First-principles data

Q: What does BLYP give for Cs3RbAg2P2 (Pm)?
A: The calculated width of the largest electronic gap close to EF is 1.039 eV and the calculated occupied-unoccupied gap is 1.039 eV.

Task: estimate the HISS result for Cs₂H₆Si (Fm-3m, cubic).
Answer: calculated width of the largest electronic gap close to EF 3.926 eV and calculated occupied-unoccupied gap 3.926 eV

Q: What does r2SCAN+D4 give for Se₃TeZn₄ (Amm2, orthorhombic)?
A: The calculated width of the largest electronic gap close to EF is 1.318 eV and the calculated occupied-unoccupied gap is 1.318 eV.

Q: What does HSEsol give for neutral V(O) (6-fold site) in BKO₂ (R-3c, rhombohedral) (simulation box of 48 atoms)?
A: The calculated width of the largest electronic gap close to EF is 3.439 eV and the calculated occupied-unoccupied gap is 3.439 eV.

In experiments on BiFeO3 (R3c), the ordered moment is 4.11 μB (rhombohedrally distorted perovskite, single crystal, for Fe).
Task: estimate the HSEsol result for rhombohedral BiFeO₃.
Answer: calculated width of the largest electronic gap close to EF 3.448 eV, calculated occupied-unoccupied gap 3.448 eV and maximum site-projected spin moment 4.037 Bohr magnetons

Task: estimate the r2SCAN meta-GGA result for P(Se) in Cd₈SeTe₇ (P3m1, trigonal) (site fraction 1/4).
Answer: calculated width of the largest electronic gap close to EF 1.084 eV and calculated occupied-unoccupied gap 0.000 eV

Experiment gives undoped O2Si (α-quartz, P3121) a band gap of 8.9 eV.
Q: What does revTPSS give for Au(Si) (site 2 of 4) in O₂Si (P1, triclinic) (site fraction 1/8)?
A: The calculated width of the largest electronic gap close to EF is 2.818 eV and the calculated occupied-unoccupied gap is 0.805 eV.

Task: estimate the HSE06 hybrid DFT result for Si(Ga) (site 1 of 5) in Ga₅In₂P₇ (Cm, monoclinic) (site fraction 1/10).
Answer: calculated width of the largest electronic gap close to EF 1.738 eV and calculated occupied-unoccupied gap 0.000 eV

Q: What does HSE06 hybrid DFT give for In(Al) in AlMnSi (Pnma, orthorhombic) (site fraction 1/8) (remark: doubtful: the k-points may have missed a band edge, or a crossing of bands)?
A: The calculated width of the largest electronic gap close to EF is 1.900 eV and the calculated occupied-unoccupied gap is 1.900 eV.

In the lab, undoped Ge2In2O7 (C2/m) shows a band gap of 4.43 eV.
Q: What does PBE0 give for Rh(In) in thortveitite-type Ge₂In₂O₇ (site fraction 1/6)?
A: The calculated width of the largest electronic gap close to EF is 3.578 eV and the calculated occupied-unoccupied gap is 3.578 eV.

Task: estimate the HISS result for neutral Hᵢ in CaF₆GaIn (P312, trigonal) (simulation box of 27 atoms) (remark: doubtful).
Answer: calculated width of the largest electronic gap close to EF 2.299 eV

Measurements on undoped GaAs0.25Sb0.75 (alloy, F-43m) find a band gap of 0.68 eV (polycrystal, 300 K, optical).
Q: What does B3PW91 give for neutral Sb(As) in AsGa₄Sb₃ (P-4m2, tetragonal) (simulation box of 32 atoms)?
A: The calculated width of the largest electronic gap close to EF is 0.965 eV and the calculated occupied-unoccupied gap is 0.965 eV.

Task: estimate the HISS result for a neutral Zr-on-Ti antisite in a sheet of ZrTi3Se8 (36-atom cell) (remark: doubtful).
Answer: calculated width of the largest electronic gap close to EF 0.736 eV

Task: estimate the DD-RSH-CAM result for Se(O) (next to 3 V) in CaO₅V₂ (P2₁/m, monoclinic) (site fraction 1/20).
Answer: calculated width of the largest electronic gap close to EF 4.546 eV, calculated occupied-unoccupied gap 4.546 eV, total spin moment per cell 0.000 Bohr magnetons and maximum site-projected spin moment 0.822 Bohr magnetons

Q: What does HSE06 hybrid DFT give for neutral Mn(Al) in Al₂MnO₈W (Cmmm, orthorhombic) (simulation box of 48 atoms) (remark: doubtful)?
A: The calculated width of the largest electronic gap close to EF is 1.171 eV.

Q: What does HSE06 hybrid DFT give for C(N) (site 1 of 4) in AlN₇Sc₆ (R-3m, rhombohedral) (dopant: C, 4.76%)?
A: The calculated width of the largest electronic gap close to EF is 0.783 eV and the calculated occupied-unoccupied gap is 0.000 eV.